## L12 Ni3Ge
r2SCAN results
Poisson's ratio from the Hill-averaged bulk and shear moduli: 0.302
polycrystalline longitudinal sound velocity: 6.055 km s⁻¹
v_t (polycrystal): 3.223 km s⁻¹
elastic Debye temperature θ_D: 481.5 K

## Cu4PdZr (F-43m, cubic)
HSE06 results
Poisson's ratio from the Hill-averaged bulk and shear moduli: 0.352
polycrystalline longitudinal sound velocity: 4.872 km s⁻¹
v_t (polycrystal): 2.326 km s⁻¹
elastic Debye temperature θ_D: 325.4 K

## KRbS (F-43m, cubic)
PBEsol results
Poisson's ratio from the Hill-averaged bulk and shear moduli: 0.305
polycrystalline longitudinal sound velocity: 3.506 km s⁻¹
v_t (polycrystal): 1.859 km s⁻¹
elastic Debye temperature θ_D: 188.2 K

## Mg3NBi (Pm-3m, cubic)
r2SCAN results
Poisson's ratio from the Hill-averaged bulk and shear moduli: 0.196
polycrystalline longitudinal sound velocity: 5.332 km s⁻¹
v_t (polycrystal): 3.278 km s⁻¹
elastic Debye temperature θ_D: 419.8 K

## Y2SrO4 (Fd-3m, cubic)
SevenNet-l3i5 (machine-learned potential) results
Poisson's ratio from the Hill-averaged bulk and shear moduli: 0.334
polycrystalline longitudinal sound velocity: 5.930 km s⁻¹
v_t (polycrystal): 2.960 km s⁻¹
elastic Debye temperature θ_D: 383.6 K
experimental value: Y2SrO4 (Pnma): longitudinal speed of sound = 6.175 km/s (polycrystal, 99% dense, ultrasonic pulse-echo), transverse speed of sound = 3.479 km/s (polycrystal, 99% dense, ultrasonic pulse-echo), Debye temperature = 471 K (polycrystal, from elastic constants, from room-temperature sound velocities, ultrasonic pulse-echo)